Silicon (Si) has a first electron affinity of 1.39 eV. The first electron affinity of iodine (I) is 3.06 eV. Radon (Rn) has no positive first electron affinity: its atomic anion is unbound. What is the first electron affinity of sodium (Na)? It is 0.55 eV.